Simulation summary

| Formula | Space group | System | Method | Remark | Result | experiment |
|---|---|---|---|---|---|---|
| CuO$_{10}$P$_2$Ti$_2$ | No. 14 | - | DFT (r2SCAN) | - | mean on-site interatomic force constant (IFC) for Cu 203 N/m; mean on-site interatomic force constant (IFC) for Ti 424 N/m; mean on-site interatomic force constant (IFC) for P 986 N/m; mean on-site interatomic force constant (IFC) for O 331 N/m | - |
| PrNdO2Cl2 | P4mm | - | DFT (r2SCAN) | - | in-plane (ab) hole effective mass 1.9 m_e; hole effective mass along the c axis 8.0 m_e | - |
| Ba$_2$BiInSe$_5$ | No. 36 | lanthanum replacing barium (LaBa), site 4a at 0 0.11 0, in the growth that favours it most | r2SCAN+rVV10 with HSE06 band edges | - | ΔE$_f$(q = +1) with the Fermi energy at the VBM -1.08 eV; ΔE$_f$(q = 0) with the Fermi energy at the VBM 0.69 eV | - |
| MoS$_4$Se$_2$W$_2$ | No. 187 | nitrogen replacing selenium (NSe), in the growth that favours it most | r2SCAN+rVV10 with HSE06 band edges | - | midgap formation energy 1.08 eV | - |
| C$_2$N$_2$Se$_2$ | No. 19 | - | r2SCAN+rVV10 | - | volume per atom 20 Å^3/atom | volume 21.17 Å³/atom (125 K, diffraction) |
| CoTi2Se4 | C2/m | - | DFT (r2SCAN) | has imaginary modes | softest phonon mode frequency (negative if unstable) -91 1/cm; phonon cutoff frequency 323 1/cm | - |
| NH$_4$In(C$_2$O$_4$)$_2$·2H$_2$O | No. 180 | - | r2SCAN+rVV10 and r2SCAN | - | Raman shift of the strongest line 3567 1/cm; area fraction of the most intense Raman line in per cent 13; Raman efficiency dS/dΩ of the most intense line 38 ×10⁻⁹ per cm per sr; combined scattering efficiency of all Raman-active modes 280 ×10⁻⁹ per cm per sr; orientationally averaged clamped-ion permittivity 2.30 | - |
| Au$_2$BaS$_3$SeSi | No. 1 | - | r2SCAN+rVV10 shifted to the HSE06 gap | - | theoretical absorption onset relative to the band gap 1.11 eV; photon energy at which the direct absorption coefficient reaches 10 μm⁻¹ 3.25 eV; coefficient of direct absorption for 589 nm light 0.36 per μm; theoretical maximum power conversion efficiency of a 0.5 μm thick solar cell from direct absorption 9.1 % | - |